[r²SCAN+rVV10] tetragonal Cs3Nb(O2)4 (#121): E_f = -1.6 eV per atom
[revPBE] tetragonal TiMoC (#109): mean density of states in a window of roughly ±0.2 eV centred on E_F = 0.681 states/eV per atom
[optB88-vdW] cubic Laves phase HfW2, +1% uniaxial strain along [111], other dimensions held: mean density of states in a window of roughly ±0.2 eV centred on E_F = 0.434 states/eV per atom
[r²SCAN+rVV10] orthorhombic CsCuCl2 (#63): calculated band gap = 2.1 eV
[r2SCAN meta-GGA] rhombohedral Hf2OsTe2 (#166): ρ = 10.13 g/cm^3, E_hull (compound itself excluded from the hull) = 518 meV/atom, cohesive energy (E_coh) = 5.46 eV per atom, density of states at the Fermi level = 0.41 per eV per atom
[DFT (PBE)] D022 TaAl3: mean density of states in a window of roughly ±0.2 eV centred on E_F = 0.165 states/eV per atom, mean Fermi velocity ⟨v_F⟩ = 3.479 10⁵ m/s
[HSE06 hybrid DFT] trigonal PdBrF (#156): calculated band gap = 2.3 eV
[r2SCAN meta-GGA] D03 Fe3Ga: ρ = 8.10 g/cm^3, E_hull (compound itself excluded from the hull) = 65 meV/atom, cohesive energy (E_coh) = 4.27 eV per atom, density of states at the Fermi level = 1.19 per eV per atom
[r²SCAN+rVV10] tetragonal GeO2 (#92): volume per atom = 14 A^3/atom; vs experiment: GeO2 (P42/mnm): volume = 9.22 Å³/atom (diffraction)
[DFT (PBEsol)] cubic Pd4HgIn3 (#229): net magnetic moment μ = 0.0 μ_B/atom
[rSCAN] ε-TiH2: mean density of states in a window of roughly ±0.2 eV centred on E_F = 0.343 states/eV per atom
[the study of a defect (r²SCAN+rVV10, against HSE06's band edges)] CaLu2O4 (Pnma), interstitial H: ΔE_f of the defect at midgap under optimal growth conditions for its formation = 1.02 eV, E_f(H_i⁺) at the VBM referenced to H2(g) = -1.63 eV
[SevenNet-0 (machine-learned potential)] PtZnSn2 (P-3m1): lowest zone-center optical phonon frequency (negative if imaginary) = 57.00 cm^-1
[DFT (PBEsol)] orthorhombic Bi2HgSe2Cl4 (#58): static dielectric constant = 34
[r2SCAN meta-GGA] bcc Ta, +1% biaxial strain in the (001) plane: volume per atom = 18 A^3/atom; vs experiment: unstrained Ta (Im-3m): volume = 18.06 Å³/atom (diffraction)
[WC] wurtzite CdTe, -0.8% biaxial strain in the (0001) plane: lowest zone-center optical phonon frequency (negative if imaginary) = 24.84 cm^-1